Computed values

compound, space group, case, expt., functional, remark, result
cubic SrAlF6 (strontium aluminum fluoride), Fm-3m, lattice parameters set to CaAlF6 values, -, GGA-PBEsol, -, density of states within about 0.2 eV of the Fermi level 1.464 states/eV per atom
tetragonal Zr2N (zirconium nitride), P4_2/mnm, -, -, SG4, -, density of states within about 0.2 eV of the Fermi level 0.507 states/eV per atom
tetragonal Ti-Ta-Mo compound TiTa4Mo5, P4/mmm, -, -, GGA-PBEsol, -, density of states within about 0.2 eV of the Fermi level 0.862 states/eV per atom
trigonal PtNiSi (platinum nickel silicide), P3m1, +2.4% [1-100] uniaxial strain, -, HSE06 hybrid DFT, -, "density of states within about 0.2 eV of the Fermi level 0.303 states/eV per atom; energy relative to the unstrained cell 3.919 meV/atom; uniaxial stress, positive in tension 3.329 GPa"
trigonal Ta3MoN2 (tantalum molybdenum nitride), P3m1, -, -, r2SCAN meta-GGA, -, "density of states within about 0.2 eV of the Fermi level 0.491 states/eV per atom; Drude plasma energy (mean over directions) 4.957 eV; Drude plasma energy (in the basal plane) 5.159 eV; Drude plasma energy (along c) 4.528 eV; resistivity times mean free path, ρλ (mean over directions) 10.83 10⁻¹⁶ Ω m²; resistivity times mean free path, ρλ (in the basal plane) 9.977 10⁻¹⁶ Ω m²"
tetragonal Mg-Nb-Pd compound Mg2NbPd3, P4/mmm, -, -, r²SCAN+SOC, -, density of states within about 0.2 eV of the Fermi level 0.418 states/eV per atom
orthorhombic Al-Ta compound AlTa3, Immm, -, -, GGA-PBEsol, -, density of states within about 0.2 eV of the Fermi level 0.881 states/eV per atom; mean Fermi velocity 3.322 10⁵ m/s
Sc6ZnBi2, P-62m, "(10-10) surface, 6.7 Å film", -, r²SCAN+D3(BJ)-ATM+SOC, -, density of states within about 0.2 eV of the Fermi level 1.213 states/eV per atom
tetragonal V3S2 (vanadium sulfide), I4/mmm, -, -, DFT-LDA, -, density of states within about 0.2 eV of the Fermi level 0.700 states/eV per atom
orthorhombic Ta-Au compound Ta2Au, Fmmm, -, -, HSE06 hybrid DFT, -, density of states within about 0.2 eV of the Fermi level 0.476 states/eV per atom; mean Fermi velocity 6.176 10⁵ m/s
tetragonal La2AlO2 (lanthanum aluminum oxide), I4/mmm, lattice parameters set to La2InO2 values, -, HSE06 hybrid DFT, -, density of states within about 0.2 eV of the Fermi level 0.580 states/eV per atom
tetragonal B1 C2 Hg2, I4/mmm, -, -, HSE12, -, density of states within about 0.2 eV of the Fermi level 0.151 states/eV per atom; elastic constant C11 178.1 GPa; elastic constant C12 112.8 GPa; elastic constant C13 56.87 GPa; elastic constant C33 151.7 GPa; elastic constant C44 31.62 GPa
Pt4Cu5, I4/mmm, "(001) surface, 7.6 Å film", -, GGA-PBEsol, -, density of states within about 0.2 eV of the Fermi level 0.948 states/eV per atom
orthorhombic MoP2 (molybdenum phosphide), Cmc2_1, -0.5% [100] uniaxial strain, -, HSE06 hybrid DFT, -, density of states within about 0.2 eV of the Fermi level 0.111 states/eV per atom
rhombohedral KLu2FeS6 (potassium lutetium iron sulfide), R-3, -, -, r²SCAN+rVV10, -, density of states within about 0.2 eV of the Fermi level 0.264 states/eV per atom; spin polarisation near the Fermi level -29.22 %; largest spin moment on one atom 2.789 μB
famatinite-type Cu3AsSe4, -, +1.5% biaxial strain parallel to (110), -, PBEsol+D3(BJ), -, density of states within about 0.2 eV of the Fermi level 0.343 states/eV per atom
Re2SSeTe2, P3m1, -, -, r2SCAN meta-GGA, -, density of states within about 0.2 eV of the Fermi level 0.561 states/eV per atom; largest spin moment on one atom 0.822 μB
trigonal As2 Ga3 In1 Sb2, P3m1, -, -, TASK, -, density of states within about 0.2 eV of the Fermi level 0.015 states/eV per atom
bcc Mo, -, "+1.6% (111) biaxial strain, out-of-plane dimension fixed", "Mo (Im-3m): product of resistivity and mean free path = 6.2 10⁻¹⁶ Ω m² (film, 295 K, by Fuchs' model, Fuchs-Sondheimer fit of resistivity against thickness); unstrained Mo (Im-3m): plasma energy = 7.2 eV (295 K, Drude fit), plasma energy = 7.46 eV (Drude fit by eye to infrared optical constants)", revTPSS, -, "density of states within about 0.2 eV of the Fermi level 0.614 states/eV per atom; mean Fermi velocity 7.782 10⁵ m/s; Drude plasma energy (mean over directions) 8.311 eV; Drude plasma energy (in the basal plane) 8.315 eV; Drude plasma energy (along c) 8.302 eV; resistivity times mean free path, ρλ (mean over directions) 6.328 10⁻¹⁶ Ω m²"
CaY4Pt5, -, "(101) film, about 10 Å thick ({510} on the underlying cubic axes), with Au for the outermost Pt", -, N12, -, density of states within about 0.2 eV of the Fermi level 0.566 states/eV per atom
cubic Nb-Mn-Ru-Ir compound NbMnRuIr, F-43m, "+1% (111) biaxial strain, out-of-plane dimension fixed", -, GGA-PBEsol, -, "density of states within about 0.2 eV of the Fermi level 0.382 states/eV per atom; mean Fermi velocity 4.072 10⁵ m/s; spin polarisation near the Fermi level 28.22 %; largest spin moment on one atom 3.729 μB; energy relative to the unstrained cell 5.138 meV/atom; mean in-plane stress, positive in tension 5.503 GPa"
hexagonal LaSb (lanthanum antimonide), P6_3/mmc, -, -, BLYP, -, density of states within about 0.2 eV of the Fermi level 0.126 states/eV per atom; energy relative to the P4/mmm structure -245.6 meV/atom
orthorhombic Ge1 Mo1 Pd1 Si1, Pmn2_1, -, -, HISS, -, density of states within about 0.2 eV of the Fermi level 0.382 states/eV per atom
Mg4IrPtIn2, P-6m2, "(11-20) surface, 4.6 Å film", -, GGA-PBEsol, doubtful, density of states within about 0.2 eV of the Fermi level 0.442 states/eV per atom
tetragonal Pd4Te (palladium telluride), P-42_1c, "(001) surface, film 8.6 angstroms in thickness", -, vdW-DF2, -, density of states within about 0.2 eV of the Fermi level 0.809 states/eV per atom
cubic Ti6Ga2C (titanium gallium carbide), Fm-3m, "(111) surface, film 4.7 angstroms in thickness", -, r2SCAN meta-GGA, -, density of states within about 0.2 eV of the Fermi level 0.682 states/eV per atom; spin polarisation near the Fermi level 28.78 %; largest spin moment on one atom 0.889 μB
monoclinic S2 Se2 Ti1 Zr1, P2/m, +0.75% biaxial strain parallel to (100), -, rev-vdW-DF2, -, "density of states within about 0.2 eV of the Fermi level 0.128 states/eV per atom; energy relative to the unstrained cell 0.851 meV/atom; mean in-plane stress, positive in tension 1.008 GPa"
tetragonal Rh-Pt-Cu-Ni compound RhPt2Cu4Ni, I4/mmm, -1.5% biaxial strain parallel to (001), -, HSE06 hybrid DFT, -, "density of states within about 0.2 eV of the Fermi level 0.616 states/eV per atom; energy relative to the unstrained cell 3.123 meV/atom; mean in-plane stress, positive in tension -2.647 GPa"
tetragonal Ba-La-In compound BaLaIn2, P4/mmm, -, -, r2SCAN meta-GGA, -, density of states within about 0.2 eV of the Fermi level 0.593 states/eV per atom; mean Fermi velocity 4.803 10⁵ m/s
MoReSe4 (molybdenum rhenium selenide), -, "2D slab, uniaxial strain ε_xx = -0.5%, x ∥ shortest lattice vector", -, WC, -, "density of states within about 0.2 eV of the Fermi level 0.396 states/eV per atom; energy relative to the unstrained cell 0.105 meV/atom; uniaxial stress, positive in tension -0.477 N/m"
hexagonal La3ZnAl3Si2 (lanthanum zinc aluminum silicide), P-62m, "(10-10) surface, film 18.7 angstroms in thickness", -, GGA-PBEsol, -, density of states within about 0.2 eV of the Fermi level 0.398 states/eV per atom
tetragonal Hf-Zr-Ag compound HfZrAg, P4/mmm, -, -, DFT-LDA, -, density of states within about 0.2 eV of the Fermi level 0.534 states/eV per atom